Calculated properties

Within r2SCAN+U, SrV11As8O35 (space group P4) is found to have a calculated band gap of 2.5 eV.
Within r2SCAN+rVV10, C11H19ClN2Pd (space group P-1) is found to have a calculated band gap of 2.8 eV.
YTiMnGe2 (space group I-4m2) was studied in r²SCAN, where its calculated band gap equals 0.0 eV.
Nb3GaO9 (space group Pmc2_1) was studied in GW (G₀W₀@r2SCAN), where its calculated band gap equals 4.3 eV.
Within HSE06, BiInBa2As (space group P2_1/m) is found to have a calculated band gap of 0.0 eV.
GaCoBrCl4 (space group P-1) was studied in r2SCAN+U+rVV10, where its calculated band gap equals 2.9 eV.
EuPS3 (space group P2_1/c) was studied in HSE06, where its calculated band gap equals 2.8 eV.
Within HSE06, Sb2O11S2 (space group R32) is found to have a calculated band gap of 4.2 eV.
AgCsSeF6 (space group P312) was studied in r2SCAN0, where its calculated band gap equals 6.5 eV.
Within HSE06, C26H10F2N4Se2 (space group P-1) is found to have a calculated band gap of 0.8 eV.
Al5AgIrY (space group C2/m) ([010] axis strained uniaxially by -2%) was studied in HSE06, where its calculated band gap equals 0.0 eV.
Al2Ga2BP5 (space group R3m) was studied in LAK, where its calculated band gap equals 1.4 eV.
C48H20Cl4 (space group P-1) (2 GPa) was studied in DD-r2SCANH, where its calculated band gap equals 3.0 eV.
Ca4SnSe5 (space group C2/m) was studied in HSE06, where its calculated band gap equals 2.5 eV. When Sn0.2Ca0.8Se (alloy, Fm-3m) is measured, the band gap is 2.0 eV (film).
Within HSE06, BiInOTe (space group Cmme) (1.5 GPa) is found to have a calculated band gap of 0.0 eV.
Within r²SCAN, the (110) surface of V3Ir (space group Fm-3m) (10.5 Å film) is found to have a calculated band gap of 0.0 eV. As measured, bulk V3Ir (A15, Pm-3n) has a band gap of 0 eV (a metal, no gap).